FeMoN2 in P63/mmc; r2SCAN; V/N 9.7 A^3/atom
TiSi(001) [Pnma] deposited on Mg(0001) [P6_3/mmc]; r2SCAN+rVV10; ideal work of separation 1.71 J/m2; minimum atom–atom distance between film and substrate 2.64 Å; interfacial contact potential 0.0736 eV
BaLa8CoSi6O26 in P1; HSE06; maximum absolute local magnetic moment on Co (atomic-sphere integration) 2.70 μ_B
CuNbO3 (copper niobium oxide) in No. 148; r2SCAN; V/N 11.4 A^3/atom [experiment: CuNbO3 (C2/m): volume 13.54 Å³/atom (diffraction)]
CsBiTeO6 in P312; r2SCAN; 5p orbital population per Cs atom (occupied states) 6.0; band center ε_5p − E_VBM of occupied Cs states -5.16 eV; 6s orbital population per Bi atom (occupied states) 1.0; band center ε_6s − E_VBM of occupied Bi states -8.59 eV; 6p orbital population per Bi atom (occupied states) 1.1; band center ε_6p − E_VBM of occupied Bi states -3.60 eV
Ag3Sn(001) [Pmmn] deposited on BaTe3(101) [P-42_1m]; r2SCAN+rVV10; minimum atom–atom distance between film and substrate 2.72 Å; interface dipole potential 0.32 eV
Sc2Ga2Te (scandium gallium telluride) in No. 166; r2SCAN; ħΩ_p 2.4 eV; vF,rms 0.54 ×10⁶ m/s; total DOS at the Fermi level (both spins) 0.16 per eV per atom; dimensionless electron–phonon coupling (EPC) strength λ 0.11; λtr 0.12; phonon energy at which the cumulative transport electron-phonon coupling reaches half its total 23 meV
SrY3Mg4 in P4/mmm; vdW-DF-cx; elastic stiffness constant C33 46.50 GPa; elastic stiffness constant C44 33.61 GPa; νH 0.274; speed of sound (longitudinal, polycrystalline) 4.393 km/s; vt (polycrystal) 2.452 km/s; elastic-constant Debye temperature TD 265.9 K
DyTmCu2O4 (dysprosium thulium copper oxide) in No. 164; HSE06 (remark: 4f levels left out); calculated Eg 3.96 eV
Ca3Ag8 in Im-3m; r2SCAN; absorption cross section per unit volume of a small sphere in water from 400 to 700 nm 41 μm²/μm³; absorption cross section per unit volume of a small sphere in water from 700 to 1350 nm 3.1 μm²/μm³
Y5Ge3(0001) [P6_3/mcm] deposited on CaMg2Bi2(0001) [P-3m1]; r2SCAN+rVV10; minimum atom–atom distance between film and substrate 2.81 Å; interface dipole potential -0.231 eV
intermetallic CaYCu10 in No. 47; r2SCAN; real dielectric function ε1(633 nm) -9.6; Im(ε) at 633 nm 9.5
SrAgCrSe3 (strontium silver chromium selenide) in No. 11, neutral Se-on-Ag antisite defect, 24-atom supercell; r2SCAN+rVV10 (remark: doubtful: the moment doesn't fit the electron count, so bands are partly filled on this k-mesh); net magnetic moment of the simulation cell (spin only) 12.33 μ_B; maximum atom-resolved spin moment 3.160 μ_B
Cu(001) on top of LaAlO3(10−10); r2SCAN+rVV10 (remark: this method failed a lab check: a work of adhesion's change between two substrates); ideal work of separation 1.00 J/m2; W_adh (upper limit 2 × metal surface energy) 1.00 J/m2; contact angle (CA) 120 °
tetragonal barium peroxide in No. 139, Ba vacancy defect, assuming phase equilibrium with the bulk decomposition products; r2SCAN with HSE06 band edges (remark: further charges may be stable); defect formation energy with EF halfway between the VBM and CBM 0.98 eV
Sc8FeSn2 in Immm; r2SCAN; incompressibility 68 GPa
FrLaF4 in Pnma; r2SCAN; √⟨u²⟩ per Cartesian component for Fr at 298 K 0.121 Å; √⟨u²⟩ per Cartesian component for La at 298 K 0.084 Å; √⟨u²⟩ per Cartesian component for F at 298 K 0.119 Å
lithium in No. 139; rMS-RPBEl; density of electronic states g(E) within roughly 0.2 eV on either side of the Fermi level 0.483 states/eV per atom; Fermi-surface average of vF 8.281 10⁵ m/s
PtSi(101) [Pnma] deposited on Cr(111) [Im-3m]; r2SCAN+rVV10; ideal work of separation 3.99 J/m2; minimum atom–atom distance between film and substrate 2.42 Å; interfacial contact potential 1.33 eV
3R-tantalum disulfide; r2SCAN+rVV10; pressure coefficient dω/dp of the highest optical phonon 5.0 cm-1/GPa; Gruneisen parameter of the highest phonon mode 0.47; minimum mode Grüneisen parameter for frequencies at or above 50 cm-1 0.18; K0 38 GPa
HfSe (hafnium selenide) in No. 194; OFR2; V/N 18.8 A^3/atom
intermetallic PdCu4Ga in No. 164; r2SCAN; absorption cross section per unit volume of a small sphere in water from 400 to 700 nm 30 μm²/μm³; absorption cross section per unit volume of a small sphere in water from 700 to 1350 nm 2.3 μm²/μm³
intermetallic CaLaPt4Sn2 in No. 187; r2SCAN; ⟨V_Bader⟩(Ca) 12.7 Å³; ⟨V_Bader⟩(La) 20.4 Å³; ⟨V_Bader⟩(Pt) 24.1 Å³; ⟨V_Bader⟩(Sn) 20.3 Å³
intermetallic Eu2ZnGa in No. 225; r2SCAN; absorption cross section per unit volume of a small sphere in water from 400 to 700 nm 16 μm²/μm³; absorption cross section per unit volume of a small sphere in water from 700 to 1350 nm 6.8 μm²/μm³
V5GaC2 (vanadium gallium carbide) in No. 194; r2SCAN+rVV10; V/N 11.6 A^3/atom
a-ZrO2 with a CdCo metal gate; r2SCAN with HSE06 band edges (remark: a learned potential made the glass; doubtful); p-SBH 4.032 eV
KLi2Au2As2 (potassium lithium gold arsenide) in No. 166; r2SCAN; imaginary dielectric function ε2 (interband only) at 0.5 eV 2.4; imaginary dielectric function ε2 (interband only) at 0.75 eV 0.58; imaginary dielectric function ε2 (interband only) at 1 eV 6.2; imaginary dielectric function ε2 (interband only) at 1.25 eV 15; imaginary dielectric function ε2 (interband only) at 1.5 eV 12; imaginary dielectric function ε2 (interband only) at 2 eV 7.7
Bi2TaO5F in No. 29; r2SCAN shifted to the HSE06 gap; refractive index na at 589 nm 2.33; refractive index along the b axis at 589 nm 2.22; refractive index along the c axis at 589 nm 2.32
Ca in I4/mmm; PET-OMat-S (machine-learned potential); elastic stiffness constant C11 12.62 GPa; elastic stiffness constant C12 18.18 GPa; elastic stiffness constant C13 14.68 GPa; elastic stiffness constant C33 18.83 GPa; elastic stiffness constant C44 12.91 GPa
intermetallic Sc2Au2Zn in No. 127; r2SCAN; plasma energy ħω_p 4.58 eV; RMS Fermi velocity 4.51 ×10⁵ m/s; electrical resistivity times electron MFP 11.5 ×10⁻¹⁶ Ω m²; ħω_p,min 3.96 eV; largest principal value of ωp 5.61 eV; product of resistivity and electron mean free path along the most favourable axis 7.03 ×10⁻¹⁶ Ω m²
Mn5(TeO3)4Cl2 in No. 14; r2SCAN+U+rVV10; energy above the ground-state hull 0.0 meV per atom; crystal density 4.88 g/cm³; formation energy per atom including spin-orbit coupling -1.588 eV per atom
intermetallic Zr2Ag in No. 139; r2SCAN; electrical resistivity at 300 K 27.0 μΩ cm